HfPt9Al2 [P4/mmm, tetragonal] by r2SCAN => CIELAB lightness L* 82, CIELAB red-green coordinate a* -1, CIELAB b* -2, C* (CIELAB color) 2
LaMn2Si2 [I4/mmm] by r2SCAN => calculated electronic band gap 0.00 eV
RhCo2Ir9 [P4/mmm] by PBEsol (remark: doubtful) => N(E) within ~0.4 eV of EF 1.273 states/eV per atom
MgPtGe [Pnma] by r2SCAN => real part of the dielectric function at 633 nm -6.1, imaginary part of the dielectric constant at a wavelength of 633 nm 13
NiAlW2O8 [P1, triclinic] by r2SCAN+U => elastic stiffness C11 355 GPa, elastic stiffness C12 143 GPa, elastic stiffness C13 146 GPa, elastic stiffness C22 333 GPa, elastic stiffness C23 156 GPa, elastic stiffness C33 290 GPa
AlPdAu6 [I4/mmm, tetragonal] by PET-OMat-S (machine-learned potential) => cell volume per atom 17.2 A^3/atom
NiPt3 [P4/mmm, tetragonal] by PBEsol => net majority-spin polarisation of the electric current 8 %
Pd8SnGe2 [C2/m], 119Sn Mössbauer spectrum by r2SCAN => tin isomer shift referenced to SnO2 or CaSnO3 1.59 mm/s, tin quadrupole splitting Δ 0.90 mm/s, main component Vzz of the EFG tensor at Sn -10.6 ×10²¹ V/m², Sn quadrupolar asymmetry parameter ηQ 0.43
LaNi2Ga [R-3m], on the lattice of LaNi2Si by HISS (remark: doubtful: the average over energy may be far from the value at the Fermi level itself, and can even change the other way) => N(E) within ~0.2 eV of EF 0.590 states/eV per atom
beta-Ti3Au [Pm-3n, cubic] by AM05 => cell volume per atom 16.0 A^3/atom [lab value: volume = 16.54 Å³/atom (diffraction)]
Sc5TaCo6 [Immm, orthorhombic] by r2SCAN => mean Bader effective charge QB of Sc 1.45 e, mean Bader effective charge QB of Ta 0.81 e, mean Bader effective charge QB of Co -1.34 e
CdSe [P6_3/mmc, hexagonal] by TASK => calculated electronic band gap 1.29 eV [lab value: CdSe (hexagonal, point group 6mm): band gap = 1.75 eV (single crystal, 298 K, direct)]
Ti2SnO4 [P-4, tetragonal] by r2SCAN+U+rVV10 => density 4.72 g/cm3, energy relative to competing phases 88 meV/atom, electronic density of states at the Fermi level N(EF) 0.07 per eV per atom
orthorhombic Bi2Se3 [Pnma], Bi vacancy, site 4c at 0.01 0.25 0.17, in the growth that favours it most by r2SCAN+rVV10 with HSE06 band edges => E_form at the VBM (q = +3) -0.50 eV, E_form at the VBM (q = +2) 0.31 eV, E_form at the VBM (q = +1) 0.32 eV, E_form at the VBM (q = 0) 1.58 eV, E_form at the VBM (q = -1) 2.04 eV, E_form at the VBM (q = -2) 3.23 eV
YScO2Se [P2_1/m, monoclinic], O-site vacancy, at (0.97, 0.25, 0.1) on a 2e lattice site by DD-RSH-CAM (remark: further charges may be stable) => (2+/1+) defect level above the top of the valence band 2.29 eV, (2+/1+) defect level below the bottom of the conduction band 1.54 eV, (1+/0) defect level above the top of the valence band 2.64 eV, (1+/0) defect level below the bottom of the conduction band 1.19 eV
MoO2Cl2·H2O [Pmn21] by r2SCAN => refractive index na (E ∥ a) 1.963, refractive index for light polarized along the b axis 1.991, n (E ∥ c) 1.699
Nb11W5 [Pm-3m] by r2SCAN => interband contribution to ε2 at 3 eV 21, interband contribution to ε2 at 5 eV 24
monoclinic SrAl2O4, neutral Al-site vacancy by r2SCAN => vacancy-induced change in total magnetic moment 1 Bohr magnetons
Ag2In2SeSTe2 [P1, triclinic] by HSE06 => calculated min. direct gap 1.042 eV
Hg2CdS3 [Cc, monoclinic], Hg-site vacancy, 4a position with (x, y, z) = (0, 0.25, 0.5) by r2SCAN+rVV10 with HSE06 band edges (remark: further charges may be stable) => zero-phonon transition energy for hole capture by the q = +1 defect 0.51 eV, reorganization energy for hole capture by the q = +1 defect 0.82 eV
Rb2AgScBr6 [Fm-3m, cubic] by r2SCAN => cell volume per atom 32.6 A^3/atom
Fdd2 Y3Ge5(011) on Pm-3m PrMg(100) by r2SCAN+rVV10 => separation work 2.65 J/m2, d_min (film–substrate) 3.00 angstrom, ΔΦ (film relative to the substrate) 1.89 eV
La4Ir3 [R-3m] by r2SCAN => small-sphere absorption in water over the 400–700 nm range 13 μm²/μm³, small-sphere absorption in water over the 700–1350 nm range 5.1 μm²/μm³
Sr2Ca2In2N [I41/amd] by r2SCAN => CIELAB lightness L* 76, CIELAB red-green coordinate a* 1, CIELAB b* 5, C* (CIELAB color) 5